First-principles data

copper tantalum selenide CuTa2Se5 (#63) by r2SCAN+rVV10 => formation enthalpy -0.74 eV per atom
Be2AlAsSe2 (#44) by HSE06 hybrid DFT => computed smallest direct band-gap energy Eg,dir 2.42 eV
lanthanum gallium oxide La3GaO6 (#36) by r2SCAN, averaged at 300 K => average hole effective mass 4.65 m0
Li5MnO3 (P21/m) by GGA-PBE => density ρ 2.73 g/cm3, E_hull (compound itself excluded from the hull) 90 meV per atom, cohesive energy 3.99 eV per atom
BaMo(PO4)2 (#12) by r2SCAN+U => net magnetization 0.00 μB/atom
YBeB (P63/mmc) by r2SCAN meta-GGA => volume 14.3 A^3/atom
α-hafnium nitride bromide by r2SCAN+D4 => volume 21.4 A^3/atom; vs measured: volume = 21.12 Å³/atom (diffraction)
strontium selenate (SrSeO4) (#88) by GGA-PBE => net magnetization 0.00 μB/atom
ordered K0.75Na0.25Br (#221) by PET-OMAD-S (machine-learned potential) => volume 33.2 A^3/atom
Si2N2O (Cmc21), +3% uniaxial strain along [010] by revPBE => computed band gap 5.18 eV
Y2Ag2Au intermetallic (#139) by PBEsol, quasi-harmonic to first order => average linear thermal expansion coefficient at 300 K (PBEsol) 14.1 ppm/K, PBEsol mean coefficient of linear thermal expansion (CLTE) between 300 and 1000 K 14.4 ppm/K, mode-averaged Grüneisen parameter at 300 K calculated with the PBEsol functional 1.98, PBEsol temperature derivative of pressure at constant volume at 300 K 3.83 MPa/K
CaZn intermetallic (#63) by GGA-PBE => density ρ 3.29 g/cm3, E_hull (compound itself excluded from the hull) -5 meV per atom, cohesive energy 1.76 eV per atom, N(EF) 0.84 per eV per atom; vs measured: density = 3.23 g/cm³ (CrB type, X-ray density, X-ray diffraction)